Ga0.375Al0.625Sb/Al0.9375In0.0625Sb, strained to GaSb (001) / HSE06 + SOC / ΔE_c (Al0.9375In0.0625Sb relative to Ga0.375Al0.625Sb): -0.018 eV / ΔE_v (Ga0.375Al0.625Sb relative to Al0.9375In0.0625Sb): 0.119 eV / calculated bandgap of Ga0.375Al0.625Sb: 1.302 eV / calculated bandgap of Al0.9375In0.0625Sb: 1.402 eV
Ti4CuInN2 (P-6m2) / DFT-r2SCAN / small-sphere absorption in water over the 400–700 nm range: 14 μm²/μm³ / small-sphere absorption in water over the 700–1350 nm range: 5.4 μm²/μm³
HfNbO4 (I4_1md), (100) face / r²SCAN+rVV10 / E_surf: 1.05 J m-2
CaCo3Ti4O12 (Im-3) / r²SCAN+U / atomic volume: 10.3 Å³ per atom
Y3LuGaB3 (Cm) / SG4 (remark: doubtful: the cell and its end members may not have kept one structure) / Y3LuB4–Y3LuGa4 mixing energy (Cm endmembers as reference): 175.5 meV atom⁻¹
Fe2Mn3Pd4 (C2/m) / DFT-PBEsol (remark: not the ground state) / density of states within about 0.2 eV of the Fermi energy: 0.958 states/eV per atom / spin polarization near the Fermi level: -58.73 % / maximum atom-resolved spin moment: 3.657 Bohr magnetons
BaSm2PtO5 (P4/mbm), samarium-site vacancy / r²SCAN with HSE06 band edges (remark: further charges may be stable) / non-4f unpaired-electron count for net charge -2: 1 / non-4f unpaired-electron count for net charge -3: 0.00
antiperovskite Mg3NAs (Pm-3m), pressurized to 5 GPa / DFT-HSE06 / unit-cell edge length a: 4.131 Å / density: 3.812 g/cm^3 / nearest-neighbor distance averaged over all atoms: 2.237 Å / minimum distance from As to its nearest neighbors: 2.921 Å / longest As bond length in the first coordination shell: 2.921 Å / ΔV/V_0: -4.701 %
PuPtH6 (R-3m) / DFT-r2SCAN / L*: 43 / CIELAB a* (+ red, − green): 7 / CIELAB b*: -1 / CIELAB chroma: 7
C10H10O4 (P-1) / DFT-HSE06 / calculated band-gap energy: 4.49 eV
PdC10N2H10Cl2 (P-1) / DFT-HSE06 / calculated band-gap energy: 4.09 eV
VCr (Pm-3m) / r²SCAN + SOC / m_L(V) with spins along the a direction: -0.011 Bohr magnetons / m_L(Cr) with spins along the a direction: -0.011 Bohr magnetons
LaIn2AlS6 (C2/c) / r²SCAN+rVV10 / V_zz(La): -14.7 ×10²¹ V/m² / lanthanum electric field gradient (EFG) asymmetry parameter: 0.71 / modulus of the lanthanum nuclear quadrupole coupling e²Qq/h: 73.5 MHz / max. NQR freq. (La): 14.9 MHz / V_zz(In): -9.34 ×10²¹ V/m² / indium electric field gradient (EFG) asymmetry parameter: 0.37
Hf8Ti4Os3Ru (I4/mmm) / BEEF-vdW / density of states within about 0.4 eV of the Fermi energy: 1.154 states/eV per atom
Nb2Ru3 (I4/mmm) / DFT-HSE06 / density of states within about 0.4 eV of the Fermi energy: 0.419 states/eV per atom / maximum zone-centre phonon frequency ω_max of the modelled cell: 296.1 cm⁻¹
C10H10CdCl2N2 (P2_1/c) / r²SCAN+rVV10 / valence-band separation E_v1 − E_v2: 0.00 eV
Cr2RuSe4 (P-1) / DFT-r2SCAN / 11 component of the elastic stiffness tensor in Voigt notation: 106 GPa / 12 component of the elastic stiffness tensor in Voigt notation: -3.9 GPa / 13 component of the elastic stiffness tensor in Voigt notation: 12.6 GPa / 22 component of the elastic stiffness tensor in Voigt notation: 105 GPa / 23 component of the elastic stiffness tensor in Voigt notation: 11.3 GPa / 33 component of the elastic stiffness tensor in Voigt notation: 104 GPa
Ca5InAl2 (I4/mcm) / DFT-r2SCAN / ⟨V_Bader⟩(Ca): 18.0 Å³ / ⟨V_Bader⟩(In): 70.9 Å³ / ⟨V_Bader⟩(Al): 46.3 Å³
cubic YMg (100)/cubic MnS (100) interface / r²SCAN+rVV10 (remark: this method failed a lab check: work of separation) / ideal work of separation: 1.94 J m-2
AgSnSbSe3 (P2_1/m) / r²SCAN+rVV10 / 44 component of the elastic stiffness tensor in Voigt notation: 14.6 GPa / 55 component of the elastic stiffness tensor in Voigt notation: 11.8 GPa / 66 component of the elastic stiffness tensor in Voigt notation: 31.5 GPa / 15 component of the elastic stiffness tensor in Voigt notation: -10.2 GPa / 25 component of the elastic stiffness tensor in Voigt notation: -3.7 GPa / 35 component of the elastic stiffness tensor in Voigt notation: -7.2 GPa
Pd8ZnBi2 (C2/m) / DFT-r2SCAN / R at λ = 450 nm: 56 % / R at λ = 550 nm: 59 % / R at λ = 633 nm: 61 % / R at λ = 650 nm: 61 %
WRu2Zn (Fm-3m) / AM05 / formation energy from the elements: -0.09 eV per atom
Cu4Zn3Ga (P4/mmm) / DFT-r2SCAN / L*: 77 / CIELAB a* (+ red, − green): -2 / CIELAB b*: -6 / CIELAB chroma: 6
Eu3Cu2Zn2P4 (P-3m1) / DFT-r2SCAN / atomic volume: 19.5 Å³ per atom; vs measured: volume 20.62 Å³/atom (diffraction)